Calculated properties

formula; symmetry; system; method; remark; result; experiment
orthorhombic RhCs3O3; Cmcm, orthorhombic; -; r²SCAN+rVV10; -; "isochoric heat capacity (50 K) 76.3 J/(mol K); isochoric heat capacity (100 K) 114.8 J/(mol K); isochoric heat capacity (200 K) 142.1 J/(mol K); isochoric heat capacity (298 K) 154.7 J/(mol K); isochoric heat capacity (600 K) 168.0 J/(mol K); isochoric heat capacity (1000 K) 172.2 J/(mol K)"; -
trigonal SrMg2S3; P-3m1, trigonal; -; r²SCAN; -; "lowest optical phonon at the zone centre (negative if imaginary) 105.9 cm⁻¹; mean linear thermal expansion coefficient at 300 K 15.63 10⁻⁶/K; thermal expansion coefficient across the c axis at 300 K 16.26 10⁻⁶/K; thermal expansion coefficient along the c axis at 300 K 14.37 10⁻⁶/K; mean Grüneisen parameter at 300 K 1.735; heat capacity at constant pressure at 300 K 141.30 J/(mol K)"; -
rhombohedral NbSeI; R3m, rhombohedral; -; r²SCAN+rVV10; -; "vibrational entropy (50 K) 13.5 J/(mol K); vibrational entropy (100 K) 39.9 J/(mol K); vibrational entropy (200 K) 81.3 J/(mol K); vibrational entropy (298 K) 108.6 J/(mol K); vibrational entropy (600 K) 159.6 J/(mol K); vibrational entropy (1000 K) 197.4 J/(mol K)"; -
tetragonal FeCoMg14O16; P4/mmm, tetragonal; -; r²SCAN+U; -; "isochoric heat capacity (50 K) 19 J/(mol K); isochoric heat capacity (100 K) 144 J/(mol K); isochoric heat capacity (200 K) 442 J/(mol K); isochoric heat capacity (298 K) 598 J/(mol K); isochoric heat capacity (600 K) 739 J/(mol K); isochoric heat capacity (1000 K) 778 J/(mol K)"; -
tetragonal Mn4LaSr3O12; P-42m, tetragonal; -; r²SCAN+U; -; "energy above hull 10 meV/atom; states at Fermi level 0.10 per eV per atom; unenhanced Sommerfeld coefficient 4.8 mJ/(mol K²); density 5.99 g/cm³"; -
tetragonal Ru3FeLa4As4O4; P-4m2, tetragonal; -; r²SCAN; -; "energy above hull 20 meV/atom; cohesive energy 5.94 eV/atom; states at Fermi level 0.15 per eV per atom; unenhanced Sommerfeld coefficient 5.6 mJ/(mol K²); density 7.29 g/cm³"; -
orthorhombic Al2CoHf(001) surface; Cmcm, orthorhombic; slab thickness = 6.6 Å; PBEsol+DMFT; -; electronic heat capacity coefficient γ 8.728 mJ/(mol K²); -
monoclinic BiIrP; P21/c, monoclinic; -; r²SCAN; -; "vibrational entropy (50 K) 9.3 J/(mol K); vibrational entropy (100 K) 31.2 J/(mol K); vibrational entropy (200 K) 67.8 J/(mol K); vibrational entropy (298 K) 93.6 J/(mol K); vibrational entropy (600 K) 143.4 J/(mol K); vibrational entropy (1000 K) 180.9 J/(mol K)"; -
cubic Ga4SbAs3; P-43m, cubic; element: Sb; PBEsol, harmonic, at constant volume; -; harmonic heat capacity at 298 K by PBEsol 187.2 J/(mol K); -
Y3Mg3IrCu2; P-62m; -; r²SCAN; -; "energy above hull 31 meV/atom; cohesive energy 3.94 eV/atom; states at Fermi level 0.90 per eV per atom; unenhanced Sommerfeld coefficient 19.17 mJ/(mol K²); density 5.71 g/cm³; formation energy with spin-orbit coupling -0.340 eV/atom"; -
orthorhombic AlFe4Ge; Pmc21, orthorhombic; -; r²SCAN; -; "energy above hull 49 meV/atom; cohesive energy 4.45 eV/atom; states at Fermi level 0.43 per eV per atom; unenhanced Sommerfeld coefficient 6.12 mJ/(mol K²); density 7.20 g/cm³"; -
hexagonal FeTiAs; P-62m, hexagonal; -; r²SCAN; -; "isochoric heat capacity (50 K) 12.0 J/(mol K); isochoric heat capacity (100 K) 37.8 J/(mol K); isochoric heat capacity (200 K) 61.2 J/(mol K); isochoric heat capacity (298 K) 68.1 J/(mol K); isochoric heat capacity (600 K) 73.2 J/(mol K); isochoric heat capacity (1000 K) 74.1 J/(mol K)"; -
tetragonal Fe2CaSiP; I4mm, tetragonal; -; PBEsol+DMFT; -; electronic heat capacity coefficient γ 13.275 mJ/(mol K²); -
monoclinic SnAg2SbTe4; P2/m, monoclinic; -; r²SCAN+rVV10; -; "energy above hull 3 meV/atom; cohesive energy 2.98 eV/atom; states at Fermi level 0.22 per eV per atom; unenhanced Sommerfeld coefficient 4.16 mJ/(mol K²); density 7.30 g/cm³; formation energy with spin-orbit coupling -0.148 eV/atom"; -
tetragonal SnGaS2; I4/mcm, tetragonal; -; r²SCAN; -; "energy above hull 116 meV/atom; cohesive energy 3.53 eV/atom; states at Fermi level 0.26 per eV per atom; unenhanced Sommerfeld coefficient 2.44 mJ/(mol K²); density 4.36 g/cm³; formation energy with spin-orbit coupling -0.527 eV/atom"; -
tetragonal Sn3AlNi12; P4/mmm, tetragonal; -; r²SCAN; -; "energy above hull 10 meV/atom; cohesive energy 4.52 eV/atom; states at Fermi level 0.51 per eV per atom; unenhanced Sommerfeld coefficient 19.2 mJ/(mol K²); density 9.28 g/cm³; formation energy with spin-orbit coupling -0.196 eV/atom"; -
Ti3W5; Im-3m; -; r²SCAN; -; "lowest optical phonon at the zone centre (negative if imaginary) 110.7 cm⁻¹; mean linear thermal expansion coefficient at 300 K 6.311 10⁻⁶/K; mean Grüneisen parameter at 300 K 1.710; heat capacity at constant pressure at 300 K 196.08 J/(mol K); entropy at 298.15 K 271.28 J/(mol K)"; -
trigonal Pd3Rh2Fe4; P-3m1, trigonal; -; r²SCAN; -; "energy above hull 77 meV/atom; cohesive energy 4.77 eV/atom; states at Fermi level 0.73 per eV per atom; unenhanced Sommerfeld coefficient 15.48 mJ/(mol K²); density 9.97 g/cm³"; -
orthorhombic Ru4Nb3Sc; Pmmm, orthorhombic; -; r²SCAN; -; "energy above hull 52 meV/atom; cohesive energy 6.46 eV/atom; states at Fermi level 0.84 per eV per atom; unenhanced Sommerfeld coefficient 15.76 mJ/(mol K²); density 9.53 g/cm³"; -
Ti3NiO; Cmcm; -; r²SCAN; -; "energy above hull 19 meV/atom; cohesive energy 5.69 eV/atom; states at Fermi level 0.72 per eV per atom; unenhanced Sommerfeld coefficient 8.50 mJ/(mol K²); density 5.75 g/cm³"; -
non-crystalline 61.7SiO2-13B2O3-10.5La2O3-14.8SrO (mol%); -; -; r²SCAN+rVV10; a learned potential made the glass; "vibrational entropy at 300 K 2.06 k_B per atom; zero-point energy 95.3 meV/atom"; -
tetragonal Co5Ru4; I4/mmm, tetragonal; -; PBEsol+DMFT; -; electronic heat capacity coefficient γ 44.946 mJ/(mol K²); -
hexagonal In3Ni2RuMg3; P-62m, hexagonal; -; PBEsol+DMFT; -; electronic heat capacity coefficient γ 14.175 mJ/(mol K²); -
NiHf2S4; Fd-3m; -; r²SCAN; -; "energy above hull 72 meV/atom; cohesive energy 5.64 eV/atom; states at Fermi level 0.21 per eV per atom; unenhanced Sommerfeld coefficient 3.36 mJ/(mol K²); density 6.79 g/cm³; formation energy with spin-orbit coupling -1.472 eV/atom"; -
rhombohedral Pt3Mo; R-3m, rhombohedral; -; PBEsol+DMFT; -; electronic heat capacity coefficient γ 8.984 mJ/(mol K²); -
MnFeNi14; P4/mmm; -; r²SCAN; -; "energy above hull 17 meV/atom; cohesive energy 4.64 eV/atom; states at Fermi level 1.05 per eV per atom; unenhanced Sommerfeld coefficient 39.7 mJ/(mol K²); density 9.00 g/cm³"; -
orthorhombic CoScC2; Amm2, orthorhombic; -; PBEsol+DMFT; -; electronic heat capacity coefficient γ 4.780 mJ/(mol K²); -
hexagonal Al5Co2; P63/mmc, hexagonal; -; r²SCAN; -; "volume at 300 K 13.63 Å³/atom; density at 300 K 4.40 g/cm³; static bulk modulus 138 GPa; bulk modulus at 0 K 135 GPa; bulk modulus at 300 K 133 GPa; heat capacity at constant pressure at 300 K 154.0 J/(mol K)"; volume 13.67 Å³/atom (diffraction), density 4.329 g/cm³ (X-ray)
K3I2Br; P-3m1; -; r²SCAN+rVV10; -; "isochoric heat capacity (50 K) 92.4 J/(mol K); isochoric heat capacity (100 K) 130.2 J/(mol K); isochoric heat capacity (200 K) 144.6 J/(mol K); isochoric heat capacity (298 K) 147.0 J/(mol K); isochoric heat capacity (600 K) 148.8 J/(mol K); isochoric heat capacity (1000 K) 149.4 J/(mol K)"; -
trigonal MoWTeSeS2; P3m1, trigonal; -; r²SCAN+rVV10; -; "energy above hull 74 meV/atom; cohesive energy 4.94 eV/atom; states at Fermi level 0.05 per eV per atom; unenhanced Sommerfeld coefficient 0.72 mJ/(mol K²); density 7.46 g/cm³; formation energy with spin-orbit coupling -0.634 eV/atom"; -
hexagonal CuDy3SiS7; P63, hexagonal; -; r²SCAN; -; "vibrational entropy (50 K) 36 J/(mol K); vibrational entropy (100 K) 113 J/(mol K); vibrational entropy (200 K) 251 J/(mol K); vibrational entropy (298 K) 352 J/(mol K); vibrational entropy (600 K) 548 J/(mol K); vibrational entropy (1000 K) 698 J/(mol K)"; -
thiospinel Zr2CuS4; -; -; r²SCAN; -; "isochoric heat capacity (50 K) 37.1 J/(mol K); isochoric heat capacity (100 K) 90.3 J/(mol K); isochoric heat capacity (200 K) 142.1 J/(mol K); isochoric heat capacity (298 K) 158.2 J/(mol K); isochoric heat capacity (600 K) 170.1 J/(mol K); isochoric heat capacity (1000 K) 172.9 J/(mol K)"; -